Calculated properties

DFT-r2SCAN predicts that ordered LiIn0.5Al0.5F3 (space group Imm2) has a main component Vzz of the EFG tensor at Li of 0.095 ×10²¹ V/m², a ηQ(Li) of 0.24, a magnitude of the Li quadrupole coupling constant of 0.092 MHz, a highest ν_NQR(Li) of 0.046 MHz, a main component Vzz of the EFG tensor at In of 4.19 ×10²¹ V/m² and a ηQ(In) of 0.96.
DFT-r2SCAN predicts that Pt2ScZn (space group I4/mmm) has a main component Vzz of the EFG tensor at Sc of -1.49 ×10²¹ V/m², a ηQ(Sc) of 0.00, a magnitude of the Sc quadrupole coupling constant of 7.93 MHz, a highest ν_NQR(Sc) of 1.70 MHz, a main component Vzz of the EFG tensor at Zn of -1.81 ×10²¹ V/m² and a ηQ(Zn) of 0.00.
DFT-HSE06 gives Cd2Hg6Sr (space group Immm) a D(E) averaged from about 0.2 eV below to about 0.2 eV above EF of 0.308 states/eV per atom.
PBEsol+DMFT at 600 K with a fixed double counting gives B4MnZr (space group Pbam) a magnetic-ion character at the poorer band edge in DMFT, set to 0 if gapless or if a wide band determines the gap of 0.00 %.
PET-OMat-S (machine-learned potential) predicts that HgV2O6 (mercury(II) metavanadate) (space group C2/m) has a bulk elastic modulus of 42 GPa.
PET-OMAD-S (machine-learned potential) predicts that IrRh3 (space group I4/mmm) has an average volume per atom of 13.6 Å³/atom.
DFT-r2SCAN predicts that MgNi2Sr2 (space group Immm) has an E_f of 0.04 eV atom⁻¹.
DFT-r2SCAN gives Cr4GaNiSe8 (space group F-43m) an electron effective mass m* of 0.73 m₀.
DFT-PBEsol gives alpha-AgGaO2 (space group R-3m) (-1% uniaxial strain along [0001]) (remark: without LO-TO splitting) a highest-frequency Γ mode without LO–TO splitting of 666 1/cm. In the lab, unstrained AgGaO2 (3-layer polytype, R-3m) shows a highest zone-centre phonon of 674 cm⁻¹ (powder, Raman).
r²SCAN+rVV10 predicts that amorphous As23Se77 (remark: a learned potential made the glass) has a specific mass of 4.33 g/cm³.
DFT-r2SCAN predicts that BaO2Sn (space group P2_1/c) has an rms atomic displacement of barium per Cartesian direction at 0 K of 0.041 angstrom, an rms atomic displacement of tin per Cartesian direction at 0 K of 0.038 angstrom and an rms atomic displacement of oxygen per Cartesian direction at 0 K of 0.068 angstrom.
DFT-r2SCAN gives Ag4LaSc3 (space group P4/mmm) a G-modulus of 23.9 GPa, a Young's modulus of elasticity of 64.9 GPa, a transverse contraction ratio of 0.36, a volumetric mass density of 6.69 g/cm³, a B of 76.0 GPa and a universal anisotropy factor AU of 0.27.
DFT-HSE06 gives Ru migration by the interstitial mechanism in LaAlO3 (space group R-3c) (rhombohedral, charge +1, unpaired electrons: 1) a three-dimensional migration energy of 2.34 eV.
DFT-r2SCAN gives B4Mn5Sc2 (space group Fmmm) (remark: metallic, and in good metals electrons carry most of the heat) a ratio of bulk modulus to shear modulus of 1.93, a speed of sound (longitudinal) of 7.19 km s⁻¹, a vt of 3.98 km s⁻¹, an average sound velocity of 4.44 km s⁻¹, a Debye temp. of 586 K and a κ_min of 1.7 W m⁻¹ K⁻¹.
DFT-r2SCAN gives Ag3GeSr (space group I4mm) a real part of the dielectric constant at a wavelength of 633 nm of 4.4 and an imaginary part of the dielectric function at 633 nm of 20.
r²SCAN+rVV10 predicts that PrBr3 (praseodymium bromide) (space group P6_3/m) has an electron effective mass m* of 1.30 m₀.